{"compound": "Cr1 Ga1 O6 V2", "space_group": "R3", "method": "r2SCAN+U", "maximum local magnetic moment [Bohr magnetons]": 2.36, "magnetization [T]": 0.12, "energy advantage of parallel spin alignment over the best alternative arrangement [meV per magnetic atom]": -17}
{"compound": "F11 Ni2 Tl7", "space_group": "Cmmm", "method": "r2SCAN+U", "maximum local magnetic moment [Bohr magnetons]": 1.73, "magnetization [T]": 0.00, "energy advantage of parallel spin alignment over the best alternative arrangement [meV per magnetic atom]": -41}
{"compound": "MgMnP2O6", "space_group": "P312", "method": "r2SCAN+U", "maximum local magnetic moment [Bohr magnetons]": 4.27, "magnetization [T]": 0.00, "energy advantage of parallel spin alignment over the best alternative arrangement [meV per magnetic atom]": -2}
{"compound": "GdCo(NH2)6", "space_group": "R-3", "method": "r2SCAN+rVV10", "remark": "the magnetic order is undecided", "maximum local magnetic moment [Bohr magnetons]": 6.91, "magnetization [T]": 0.55, "energy advantage of parallel spin alignment over the best alternative arrangement [meV per magnetic atom]": 0.0}
{"compound": "B4 Cr4 H1 Ni1", "space_group": "Imm2", "method": "r²SCAN", "maximum local magnetic moment [Bohr magnetons]": 1.48, "magnetization [T]": 0.00, "magnitude of the spin polarisation P at the Fermi energy [%]": 0.0, "energy advantage of parallel spin alignment over the best alternative arrangement [meV per magnetic atom]": -85.2}
{"compound": "Fe2 H4 O9 Sr3", "space_group": "P1", "method": "r2SCAN+rVV10", "maximum local magnetic moment [Bohr magnetons]": 3.57, "magnetization [T]": 0.00, "energy advantage of parallel spin alignment over the best alternative arrangement [meV per magnetic atom]": -5}
{"compound": "Ba2 Fe1 O6 Ta1", "space_group": "P4/mmm", "method": "r²SCAN", "maximum local magnetic moment [Bohr magnetons]": 3.82, "magnetization [T]": 0.00, "energy advantage of parallel spin alignment over the best alternative arrangement [meV per magnetic atom]": -211}
{"compound": "Ba2 Mo1 O6 Ta1", "space_group": "P4/mmm", "method": "HSE06", "maximum local magnetic moment [Bohr magnetons]": 1.46, "magnetization [T]": 0.00, "energy advantage of parallel spin alignment over the best alternative arrangement [meV per magnetic atom]": -301}
{"compound": "anti-CdI2-type Ag2O", "method": "r²SCAN", "remark": "the magnetic order is undecided", "maximum local magnetic moment [Bohr magnetons]": 0.24, "magnetization [T]": 0.09, "magnitude of the spin polarisation P at the Fermi energy [%]": 46, "energy advantage of parallel spin alignment over the best alternative arrangement [meV per magnetic atom]": 3}
{"compound": "Co1 Na2 O7 P2", "space_group": "P-1", "method": "r²SCAN", "maximum local magnetic moment [Bohr magnetons]": 2.62, "magnetization [T]": 0.00, "energy advantage of parallel spin alignment over the best alternative arrangement [meV per magnetic atom]": -1}
{"compound": "BaCoAs", "space_group": "P63/mmc", "method": "PBE", "maximum local magnetic moment [Bohr magnetons]": 1.17, "magnetization [T]": 0.21, "magnitude of the spin polarisation P at the Fermi energy [%]": 64, "energy advantage of parallel spin alignment over the best alternative arrangement [meV per magnetic atom]": 11}
{"compound": "Br3 Cr1 Na1", "space_group": "P-1", "method": "r2SCAN+rVV10", "maximum local magnetic moment [Bohr magnetons]": 3.53, "magnetization [T]": 0.00, "energy advantage of parallel spin alignment over the best alternative arrangement [meV per magnetic atom]": -1}
{"compound": "Heusler Ni2MnSb", "space_group": "Fm-3m", "method": "r²SCAN", "maximum local magnetic moment [Bohr magnetons]": 3.86, "magnetization [T]": 0.92, "magnitude of the spin polarisation P at the Fermi energy [%]": 20, "energy advantage of parallel spin alignment over the best alternative arrangement [meV per magnetic atom]": 8, "measured": "saturation moment per atom = 0.805 μB (low-temperature magnetization)"}
{"compound": "Ba1 La4 Pt1 Si4", "space_group": "Cmcm", "method": "r²SCAN", "maximum local magnetic moment [Bohr magnetons]": 0.17, "magnetization [T]": 0.00, "magnitude of the spin polarisation P at the Fermi energy [%]": 0.0, "energy advantage of parallel spin alignment over the best alternative arrangement [meV per magnetic atom]": -8}
{"compound": "Ho1 Si1 Ti1", "space_group": "P4/nmm", "method": "r²SCAN", "remark": "4f moments left out", "maximum local magnetic moment [Bohr magnetons]": 0.67, "magnetization [T]": 0.09, "magnitude of the spin polarisation P at the Fermi energy [%]": 29, "energy advantage of parallel spin alignment over the best alternative arrangement [meV per magnetic atom]": 30, "measured": "ordered moment = 9.4 μB (for Ho, 2 K, neutron powder diffraction)"}
{"compound": "low-temperature 4H-SrMnO3", "method": "r2SCAN+U", "maximum local magnetic moment [Bohr magnetons]": 2.51, "magnetization [T]": 0.00, "energy advantage of parallel spin alignment over the best alternative arrangement [meV per magnetic atom]": -59, "measured": "ordered moment = 2.27 μB (4-layer polytype, for Mn, neutron powder diffraction)"}
{"compound": "V(P2)(PO4)", "space_group": "P4/n", "method": "r2SCAN+U", "maximum local magnetic moment [Bohr magnetons]": 1.46, "magnetization [T]": 0.00, "energy advantage of parallel spin alignment over the best alternative arrangement [meV per magnetic atom]": -8}
{"compound": "Fe1 Na1 O2", "space_group": "Fd-3m", "method": "r²SCAN", "maximum local magnetic moment [Bohr magnetons]": 3.90, "magnetization [T]": 0.00, "energy advantage of parallel spin alignment over the best alternative arrangement [meV per magnetic atom]": -30.6, "measured": "Fe1 Na1 O2 (R-3m): saturation moment per atom = 1.25 μB (in a saturating field, pulsed-field magnetization to 25 T); Fe1 Na1 O2 (β, Pna21): ordered moment = 4.2 μB (for Fe, 290 K)"}
{"compound": "Mn1 O4 P1 Tl1", "space_group": "P6_3", "method": "r2SCAN+U", "maximum local magnetic moment [Bohr magnetons]": 4.06, "magnetization [T]": 0.00, "energy advantage of parallel spin alignment over the best alternative arrangement [meV per magnetic atom]": -3}
{"compound": "B1 Co1 Fe1", "space_group": "Ima2", "method": "PBE", "maximum local magnetic moment [Bohr magnetons]": 2.04, "magnetization [T]": 1.35, "magnitude of the spin polarisation P at the Fermi energy [%]": 12, "energy advantage of parallel spin alignment over the best alternative arrangement [meV per magnetic atom]": 80}
{"compound": "Br1 Eu2 F2 I1", "space_group": "P2_1/m", "method": "r2SCAN+rVV10", "maximum local magnetic moment [Bohr magnetons]": 6.76, "magnetization [T]": 1.16, "energy advantage of parallel spin alignment over the best alternative arrangement [meV per magnetic atom]": 0.0}
{"compound": "Fe5Sn3", "space_group": "Cmcm", "method": "r²SCAN", "maximum local magnetic moment [Bohr magnetons]": 2.78, "magnetization [T]": 1.15, "magnitude of the spin polarisation P at the Fermi energy [%]": 26, "energy advantage of parallel spin alignment over the best alternative arrangement [meV per magnetic atom]": 61, "measured": "Fe5Sn3 (B8_2, P63/mmc): ordered moment = 2.1 μB (for Fe, 77 K)"}
{"compound": "B2 Co1 Lu1 Mn1", "space_group": "I-4m2", "method": "PBE", "maximum local magnetic moment [Bohr magnetons]": 1.70, "magnetization [T]": 0.41, "magnitude of the spin polarisation P at the Fermi energy [%]": 0.0, "energy advantage of parallel spin alignment over the best alternative arrangement [meV per magnetic atom]": 29}
{"compound": "Fe1 Ge1 Mn1 O4", "space_group": "Cmc2_1", "method": "r2SCAN+U", "remark": "the magnetic order is undecided", "maximum local magnetic moment [Bohr magnetons]": 4.21, "magnetization [T]": 0.59, "energy advantage of parallel spin alignment over the best alternative arrangement [meV per magnetic atom]": -12}